K₂CuVS₄ [No. 70] by r2SCAN+rVV10 => u_rms(K) along a at 298 K 0.160 Å, root-mean-square displacement of potassium atoms along b at 298 K 0.155 Å, square root of the c-axis mean-square displacement (MSD) of K at 298 K 0.149 Å, u_rms(Cu) along a at 298 K 0.095 Å, root-mean-square displacement of copper atoms along b at 298 K 0.140 Å, square root of the c-axis mean-square displacement (MSD) of Cu at 298 K 0.153 Å
Sr₂Cu₂IrO₅ [No. 139] by r2SCAN meta-GGA => volumetric mass density 7.46 g/cm^3, energy above the lowest-energy combination of other phases 81 meV/atom, crystal binding energy relative to isolated atoms 4.90 eV atom⁻¹, density of states at the Fermi energy 0.28 per eV per atom
PtSnSe₄ [No. 10] by r2SCAN+rVV10 => tin electric field gradient (Vzz) -4.90 ×10²¹ V/m², ηQ(Sn) 0.52
RhOF [Pmmn], at 600 K by r2SCAN+rVV10 => cubic force at classical thermal amplitudes (% of harmonic) 19, four-phonon percentage of the total scattering rate of heat-carrying phonons 20, percent of lattice heat conduction due to interband phonon tunneling 1
tribarium tungstate [No. 225] by r2SCAN meta-GGA (remark: elastically unstable) => volumetric mass density 6.62 g/cm^3
YNi₄Zn₂ [No. 139] by r2SCAN meta-GGA => yttrium electric field gradient (Vzz) -4.70 ×10²¹ V/m², ηQ(Y) 0.00, nickel electric field gradient (Vzz) 3.35 ×10²¹ V/m², ηQ(Ni) 0.40, Ni quadrupolar coupling magnitude 13.1 MHz, highest NQR transition frequency for Ni 6.74 MHz
P6̄m2 LiPd(101̄0) on Fm3̄m Au(100) by r2SCAN+rVV10 => shortest film–substrate distance 2.61 Å
ScZrSe₂ [No. 44] by r2SCAN meta-GGA => ε″ (interband, 0.5 eV) 19, ε″ (interband, 0.75 eV) 18, ε″ (interband, 1 eV) 13, ε″ (interband, 1.25 eV) 14, ε″ (interband, 1.5 eV) 14, ε″ (interband, 2 eV) 13
Zr₂Ni₂Sn [No. 65], +1.5% biaxial strain in the (010) plane by HISS => lowest q = 0 optical phonon frequency ν_opt (minus sign if imaginary) 89.89 1/cm
HfAgAu₄ [No. 12] by r2SCAN meta-GGA => hafnium electric field gradient (Vzz) -8.51 ×10²¹ V/m², Hf quadrupolar coupling magnitude 693 MHz, highest NQR transition frequency for Hf 134 MHz, silver electric field gradient (Vzz) -1.52 ×10²¹ V/m², ηQ(Ag) 0.97
Cs₂HgSe₂ [No. 12], -1.2% biaxial strain in the (001) plane by HSEsol => calculated band-gap energy 2.40 eV; vs expt.: unstrained Cs2HgSe2 (Pbam): band gap = 2.9 eV (powder, diffuse reflectance)
Zn₆S₂SeTe₃ [No. 8], neutral antisite selenium on the tellurium sublattice (Se_Te) (site 2 of 3), 36-atom cell by PBEsol0 => calculated max. energy gap near EF 2.277 eV, calculated E_gap (HOMO-LUMO) 2.277 eV
Co₈RhIr [No. 156] by DFT (PBEsol) => volumetric mass density 11.27 g/cm^3, mean distance to the closest neighbouring atom 2.444 Å, lattice parameter along the a axis 2.551 Å, unit-cell edge length c 20.05 Å, mean Rh-site bond distance (CN = 12) 2.563 Å
LaAg3S3 [R-3] by r2SCAN meta-GGA => electron density-of-states effective mass 0.29 m_e, effective DOS Nc (T = 300 K) 3.9e+18 per cm³, E_CB2 − E_CB1 1.24 eV, effective mass of holes 1.3 m_e, density of states effective mass of holes 3.0 m_e, NV (300 K) 1.3e+20 per cm³
NbMoPt₄ (110) surface [No. 47], 9.1 Å film by r2SCAN meta-GGA => mean distance to the closest neighbouring atom 2.685 Å, height difference between the highest and lowest nuclei in the film 6.862 Å, minimum interatomic distance 2.567 Å
La₃TiO₄Cl₅ [No. 62] by r2SCAN shifted to the HSE06 gap => direct absorption onset at α = 1 μm⁻¹ 5.27 eV, calculated optical absorption onset relative to Eg 0.14 eV, direct absorption onset at α = 10 μm⁻¹ 5.40 eV, α_direct at λ = 589 nm 0.00 per μm, ideal PCE at 0.5 μm absorber thickness (direct transitions only) 0.0 %
VPtS3Te [P3m1], on the lattice of SnPtS3Te by rVV10 => lowest q = 0 optical phonon frequency ν_opt (minus sign if imaginary) 15.19 1/cm
PbMgF₆ [No. 148] by r2SCAN+rVV10 (remark: with most of the surface rearranged) => elongation of the equilibrium morphology 1, flatness of the Wulff polyhedron 1.03, dominant facet family's share of the equilibrium crystal shape (ECS) area 87 %, weighted surface energy of the Wulff shape 0.57 J/m², energy of formation for a particle 5 nanometres in size -2.725 eV atom⁻¹, Wulff shape sphericity Ψ 0.85
Co₄PtGa₅ [No. 123] by r2SCAN meta-GGA => occupation n_3d per Co atom 8.0, occupied Co 3d band centre relative to EF -1.89 eV, occupation n_5d per Pt atom 9.0, occupied Pt 5d band centre relative to EF -4.23 eV, occupation n_4s per Ga atom 1.0, occupied Ga 4s band centre relative to EF -7.95 eV
Nb₂Ti₃V₄ [No. 164], +2% biaxial strain in the (0001) plane by r2SCAN meta-GGA => mean atomic volume 15.9 Å3/atom
ordered Hg₀.₅Cd₀.₅Te [No. 156], vacancy on the cadmium sublattice (V_Cd) by r2SCAN+rVV10 with HSE06 band edges (remark: further charges may be stable) => ε(+2/−1) − Ev 0.12 eV, Ec − ε(+2/−1) 0.49 eV, ε(−1/−2) − Ev 0.17 eV, Ec − ε(−1/−2) 0.44 eV
Sr₂Pb₂HoCu₃O₈ [No. 14] by r2SCAN meta-GGA => E(VB) − E(VB−1) in the spin channel of the valence-band maximum 0.00 eV
TiCoPtGa [I-4m2], at 2 GPa by MACE-MPA-0 (machine-learned potential) => lowest q = 0 optical phonon frequency ν_opt (minus sign if imaginary) 110.5 1/cm
Y₂RhIrGa₄ [No. 38] by r2SCAN meta-GGA => elastic stiffness constant C44 10.0 GPa, elastic stiffness constant C55 55.2 GPa, elastic stiffness constant C66 77.2 GPa
barium gallate [No. 33] by r2SCANh => high-frequency relative permittivity 3.15, lowest Γ-point optical vibrational wavenumber 51 1/cm, ω_max(Γ) with LO–TO splitting 853 1/cm
CaScPd₂As₂ [No. 194] by r2SCAN meta-GGA => bulk modulus B 89 GPa
Rb4Au4SeS3 [Imm2] by DFT (PBEsol) => polycrystalline longitudinal sound velocity 1.995 km/s, isotropic aggregate VS 1.072 km/s, elastic Debye temperature θD 114.7 K
CsGaNH [P3m1] by DFT (PBEsol) => mean atomic volume 16.1 Å3/atom
cubic germanium(II) telluride [No. 225], hole-type charge carriers by r2SCAN with spin–orbit coupling (remark: The undoped crystal's own electrons and holes change the coefficient by 10 μV/K or more up to 10¹⁸ per cm³ at 300 K, up to 10¹⁹ at 600 K and up to 10²⁰ at 900 K, and the second set's often at heavier doping and lower temperature too. Those values hang on the gap, and on giving electrons and holes the same relaxation time. r2SCAN can close a real gap. HSE06 gives these bands a gap of 0.29 eV) => maximum PF/τ at room temperature with a Seebeck coefficient of at least 100 μV/K in magnitude 56 ×10¹⁰ W/(m K² s)
Ni₂Cu₂Al [No. 139], +2% biaxial strain in the (001) plane, other dimensions held by DFT (PBEsol) => lowest q = 0 optical phonon frequency ν_opt (minus sign if imaginary) 154.6 1/cm
ScAg2Ga [F-43m] by r2SCAN meta-GGA => occupation n_4p per Ga atom 2.8, occupied Ga 4p band centre relative to EF -2.62 eV
Ti₂Ir₂PdCuAl₂ [No. 115] by r2SCAN meta-GGA => plasma energy 3.67 eV, RMS Fermi velocity 3.39 ×10⁵ m/s, ρ0λ product 12.8 ×10⁻¹⁶ Ω m², ħω_p,min 3.53 eV, largest intraband plasma frequency 3.74 eV, product of bulk resistivity and mean free path (ρ0λ) along the optimal axis 12.2 ×10⁻¹⁶ Ω m²